Formula; Space group; System; Functional; Remark; Result; lab value
Cu₄Bi₄S₉; Pnma, no. 62; sulfur vacancy defect, 4c site (0.19, 0.25, 0.25); r²SCAN with HSE06 band edges; further charges may be stable; "zero phonon line (hole capture at charge -2) 1.01 eV; relaxation energy (hole capture at charge -2) 0.25 eV; mean phonon energy (hole capture at charge -2) 17 meV; lower bound on the Huang Rhys factor (hole capture at charge -2) 14.8; classical barrier to nonradiative capture (hole capture at charge -2) 0.57 eV; emission peak if radiative (hole capture at charge -2) 0.76 eV"; -
LuNbO₄ (lutetium orthoniobate); C2/m, no. 12; -; r2SCAN; -; "bulk over shear modulus 3.77; longitudinal sound speed 5.75 km/s; transverse sound speed 2.55 km/s; mean sound speed 2.88 km/s; Debye temperature 349 K; minimum lattice thermal conductivity 1.0 W/(m K)"; -
AlGa₇Se₈; P3m1, no. 156; -; vdW-DF2; -; volume 28 Å³/atom; -
Al₃Ru₄W; I4/mmm, no. 139; uniaxial strain ε = -2.25% along [100]; HSE06; -; lowest optical phonon at the zone centre (negative if imaginary) 143.9 cm⁻¹; -
Pt₃Li₂B; P4₃32, no. 212; -; vdW-DF2; -; energy of formation -0.6 eV/atom; -
Al₅Ru₄Co; P4/mmm, no. 123; -; r2SCAN; -; "field gradient Vzz (Co) -3.24 ×10²¹ V/m²; field gradient's asymmetry (Co) 0.77; quadrupole coupling size (Co) 32.9 MHz; highest NQR line (Co) 6.60 MHz"; -
K2WBr2Cl4; I4/m; -; r²SCAN+U+rVV10; -; "shear modulus 8.7 GPa; Young's modulus 22.4 GPa; Poisson ratio 0.29; density 3.77 g/cm³; hydrostatic bulk modulus 17.9 GPa; universal anisotropy index 0.58"; -
Al₇GaTe₁₂; Pm, no. 6; -; r²SCAN+rVV10; -; calculated Kane energy of the transition across the least direct gap 0.07 eV; -
hafnon (hafnium(IV) silicate); -; uniaxially strained by +1.5% along [001], zero transverse strain; HSE06; -; lowest optical phonon at the zone centre (negative if imaginary) 144.0 cm⁻¹; -
Hf₂Si–SiGe(110) interface; -; -; r2SCAN; -; interface energy 1.09 J/m²; -
KTl3(SeO3)2; P-3m1; -; r2SCAN; -; "energy above hull 16 meV/atom; cohesive energy 3.51 eV/atom; density 6.20 g/cm³; formation energy with spin-orbit coupling -1.026 eV/atom"; -
ZrMn₂Ge₄O₁₂; P4/nbm, no. 125; -; r²SCAN+U; without LO-TO splitting; top optical phonon 848 cm-1; -
AlCa₃P₃; Pnma, no. 62; -; r2SCAN; -; "density 2.50 g/cm³; energy above competing phases -31 meV/atom; cohesive energy 4.14 eV/atom"; -
Ga₂RhZr₂; C2/m, no. 12; -; r2SCAN; -; "interband ε2 (0.5 eV) 61; interband ε2 (0.75 eV) 45; interband ε2 (1 eV) 39; interband ε2 (1.25 eV) 29; interband ε2 (1.5 eV) 25; interband ε2 (2 eV) 16"; -
In₂Pd₈Y; C2/m, no. 12; -; r2SCAN; -; volume 17 Å³/atom; -
In₂BaO₄; P2₁/m, no. 11; indium self-interstitial; r²SCAN with HSE06 band edges; further charges may be stable; "zero phonon line (hole capture at charge +1) 1.95 eV; relaxation energy (hole capture at charge +1) 0.90 eV; mean phonon energy (hole capture at charge +1) 45 meV; lower bound on the Huang Rhys factor (hole capture at charge +1) 19.8; classical barrier to nonradiative capture (hole capture at charge +1) 0.31 eV; emission peak if radiative (hole capture at charge +1) 1.05 eV"; -
Sm₂Ge₂O₇ (samarium digermanate); C2/m, no. 12; -; r2SCAN; -; volume 15 Å³/atom; -
Ruddlesden-Popper Ba2PbO4; I4/mmm; electrons; HSE06 + spin-orbit coupling; -; "Seebeck coefficient at 300 K (doping 1e+18 per cm³) -384 μV/K; Seebeck coefficient at 300 K (doping 1e+19 per cm³) -195 μV/K; Seebeck coefficient at 300 K (doping 1e+20 per cm³) -61 μV/K"; -
C26H32N4NiO4P2S4; P-1; -; r²SCAN+rVV10; -; "distance to the next valence band of its spin 0.20 eV; distance to the valence top of the other spin 0.47 eV"; -
Mn₄ZnN₅; I4/m, no. 87; compare: mixture; PBEsol against the same mixture relaxed again; -; energy in PBEsol above the mixture of its competing phases 59 meV per atom; -
TbTlTe₂; R3̄m, no. 166; -; r²SCAN + spin-orbit coupling; The undoped crystal's own electrons and holes change the coefficient by 10 μV/K or more up to 10¹⁸ per cm³ at 900 K, and the second set's often at heavier doping and lower temperature too. Those values hang on the gap, and on giving electrons and holes the same relaxation time. r2SCAN usually makes a gap too narrow. In the DFT code and without spin-orbit coupling, HSE06 gives these bands a gap of 0.94 eV; "undoped conductivity over relaxation time (600 K) 0.016 ×10¹⁸ per Ω m s; undoped conductivity over relaxation time (900 K) 0.21 ×10¹⁸ per Ω m s"; -
PtCoW; Imm2, no. 44; uniaxial strain ε = -2% along [010]; r2SCAN; -; lowest optical phonon at the zone centre (negative if imaginary) 122.5 cm⁻¹; -
AlGa₃O₆; P1̄, no. 2; silicon atom occupying a gallium lattice site, Wyckoff 2i, x = 0.11, y = 0.18, z = 0.7, growth conditions giving the defect its lowest formation energy; r²SCAN with HSE06 band edges; -; formation energy with Fermi level in mid gap -0.83 eV; -
α-elemental tin; -; -; AM05; without LO-TO splitting; top optical phonon 179 cm-1; Sn (alpha (diamond cubic), Fd-3m): highest zone-centre phonon 196.7 cm⁻¹ (film, 300 K, Raman mapping)